Calculated properties

Ge3Te4 in R-3m, (01-15)-oriented surface
functional: r²SCAN+D4
work function: 4.60 eV

LaTiNi2Ge2 in P-3m1, +2% biaxial strain in the (0001) plane
functional: DFT (r2SCAN)
strain along the (0001) plane normal: -1.424 %

FrNa2TaSe4 in I-42m
functional: r²SCAN+rVV10
first-neighbor distance r(Ta–Se): 2.40 Å
first-neighbor distance r(Na–Se): 2.92 Å
first-neighbor distance r(Fr–Se): 3.66 Å

α-B6O, C_O defect, in the growth that favours it most
functional: r²SCAN with HSE06 band edges
remark: further charges may be stable
defect formation enthalpy with the Fermi energy at midgap: 0.34 eV

Mg3ZrO5 in Pc
functional: DFT (r2SCAN)
calculated lowest direct bandgap: 4.48 eV

Chevrel-phase LaMo6Se8, (11-20)-oriented surface, a half-occupied layer of Se termination above a half-occupied layer of Se and Mo
functional: DFT (r2SCAN)
work function: 5.12 eV

Ti4PdCu in Cmmm
functional: DFT (r2SCAN)
volume-normalised absorption cross-section of a small spherical particle in water over 400–700 nm: 15 μm²/μm³
volume-normalised absorption cross-section of a small spherical particle in water over 700–1350 nm: 3.6 μm²/μm³

amorphous Ge27Sb10Se34Te29
functional: r²SCAN+rVV10
remark: a learned potential made the glass; this method failed its lab check; its conductivities tend to be low
κAF at 600 K: 0.142 W/mK

scheelite-type BaWO4 in I41/a
functional: DFT (r2SCAN)
D_calc: 6.33 g cm⁻³
energy relative to the most stable decomposition products: -91 meV/atom
E_coh: 6.44 eV atom⁻¹
measured: density = 6.4 g/cm³ (tetragonal)

Ca4NH5 in Immm
functional: hybrid DFT (HSE06)
calculated band gap: 2.45 eV

SnNi3S2Se2 in C2, neutral S-on-Sn antisite, 32-atom cell
functional: TM
density of states within about 0.4 eV of the Fermi energy: 0.768 states/eV per atom

MgZn3Te4 in I-42m
functional: hybrid DFT (HSE06)
calculated lowest direct bandgap: 2.39 eV
calculated fundamental gap including spin–orbit effects: 2.09 eV
measured: MgZn3Te4 (alloy, F-43m): band gap = 2.4 eV (UV-vis-NIR transmittance)

amorphous Ge17Ag10Se45S28
functional: r²SCAN with HSE06's shift
remark: a learned potential made the glass; this method failed a lab check: Tauc gap, between like materials
calculated Tauc optical gap: 1.48 eV

Y2VO4(AsO4) in I-4m2, electrons
functional: HSE06+SOC
Seebeck coefficient at 600 K and a carrier concentration of 1e+18 cm⁻³: -676 uV/K
Seebeck coefficient at 600 K and a carrier concentration of 1e+19 cm⁻³: -478 uV/K
Seebeck coefficient at 600 K and a carrier concentration of 1e+20 cm⁻³: -283 uV/K
Seebeck coefficient at 600 K and a carrier concentration of 1e+21 cm⁻³: -110 uV/K

ordered MoSe1.5S0.5 in P3m1, N_Se defect, site 1b at 1/3 2/3 0.87, in the growth that favours it most
functional: r²SCAN+rVV10 with HSE06 band edges
energy of formation for net charge 0 with the electron chemical potential at the VBM: 1.53 eV
energy of formation for net charge -1 with the electron chemical potential at the VBM: 1.76 eV

C10H20N2O8 in Pc
functional: r²SCAN+rVV10
per-atom electron population of the occupied N(2p) states: 3.7
occupied N 2p band center relative to the valence band maximum: -6.80 eV

CaZn3O4 in Cm, Er_Ca defect, in the growth that favours it most
functional: r²SCAN with HSE06 band edges
defect formation enthalpy with the Fermi energy at midgap: -1.12 eV

Rb5SiO4(OH) in C2/m
functional: hybrid DFT (HSE06)
electronic contribution to the dielectric constant: 2.52
refractive index (RI): 1.59
optical anisotropy Δn: 0.008
electronic zero-frequency reflectivity R(0): 0.051
electronic polarizability αe: 18.3 Å³ per formula unit

Zr6SnN in R-3
functional: DFT (r2SCAN)
Zr 4d PDOS at EF (states/eV/Zr atom): 0.60
Sn 5s PDOS at EF (states/eV/Sn atom): 0.004
Sn 5p PDOS at EF (states/eV/Sn atom): 0.069
N 2p PDOS at EF (states/eV/N atom): 0.057

BaSrReN3 in P6_3/mmc
functional: DFT (r2SCAN)
electron band mass: 1.50 m₀

ordered Ag3In0.5Ga0.5 in P4/mmm
functional: DFT (r2SCAN)
In-site Vzz: 1.23 ×10²¹ V/m²
quadrupole asymmetry parameter for indium: 0.00
magnitude of CQ(In): 23.0 MHz
highest nuclear quadrupole resonance frequency of indium: 3.83 MHz
Ga-site Vzz: 0.76 ×10²¹ V/m²
quadrupole asymmetry parameter for gallium: 0.00

La7Hf in Fm-3m
functional: DFT (r2SCAN)
calculated fundamental gap including spin–orbit effects: 0.00 eV

Ag7Au3Al in P3m1
functional: DFT (r2SCAN)
plasma frequency ωp: 5.77 eV
Fermi velocity vF (rms): 9.17 ×10⁵ m/s
ρλ: 14.6 ×10⁻¹⁶ Ω m²
smallest principal plasma frequency: 5.68 eV
largest intraband plasma frequency: 5.95 eV
resistivity scaling figure of merit ρλ for the best axis: 13.7 ×10⁻¹⁶ Ω m²

HfSn3O8 in P2
functional: DFT (r2SCAN)
shortest center-to-vertex distance in the Sn coordination polyhedron: 2.026 Å
distance from Sn to its farthest first-shell neighbor: 2.121 Å